post-perovskite MgGeO₃ in Cmcm, Mn_{Ge}, 1 in 6; HSE06; computed largest energy gap near the Fermi level: 3.795 eV; computed energy of the lowest unoccupied state relative to the highest occupied state: 3.795 eV; net spin magnetic moment per cell: 3 μ_B; maximum site-projected spin moment: 2.774 μ_B [experimental value: undoped MgGeO3 (Pbca): optical gap 5.68 eV (polycrystal, 295 K, diffuse reflectance)]
BaAl2O4 in Ama2, neutral Ba vacancy, 42-atom cell; HSE06; computed largest energy gap near the Fermi level: 5.130 eV; computed energy of the lowest unoccupied state relative to the highest occupied state: 0.335 eV; net spin magnetic moment per cell: 2 μ_B; maximum site-projected spin moment: 0.434 μ_B [experimental value: undoped BaAl2O4 (P63): band gap 5.8 eV (approximate)]
ordered Zr₀.₇₅Ti₀.₂₅O₂ in Cmmm; HSE06; computed largest energy gap near the Fermi level: 4.225 eV; computed energy of the lowest unoccupied state relative to the highest occupied state: 4.225 eV
MgHf₂O₅ in Cmc2₁; HISS; computed largest energy gap near the Fermi level: 7.251 eV; computed energy of the lowest unoccupied state relative to the highest occupied state: 7.251 eV
K2SnTeO6 in R3; HSE06; computed largest energy gap near the Fermi level: 4.390 eV; computed energy of the lowest unoccupied state relative to the highest occupied state: 4.390 eV
ordered Ga₀.₈₇₅Al₀.₁₂₅As in Cm, neutral V_{As} (site 8 of 8), 48-atom cell; PBE0; computed largest energy gap near the Fermi level: 0.262 eV; computed energy of the lowest unoccupied state relative to the highest occupied state: 0.000 eV
K₂NaInBr₄ in P2/m, neutral V_{K} (site 2 of 2), 32-atom cell; PBE0-1/3 (remark: doubtful: the run may have ended in a false, metastable or unconverged electronic or spin state); computed largest energy gap near the Fermi level: 3.722 eV; computed energy of the lowest unoccupied state relative to the highest occupied state: 0.000 eV
ordered In₀.₅Ga₀.₅Se₀.₈₇₅Te₀.₁₂₅ in Pm, Zn_{In} (site 1 of 4), 1 in 8; HSE06+D3(BJ); computed largest energy gap near the Fermi level: 0.966 eV; computed energy of the lowest unoccupied state relative to the highest occupied state: 0.000 eV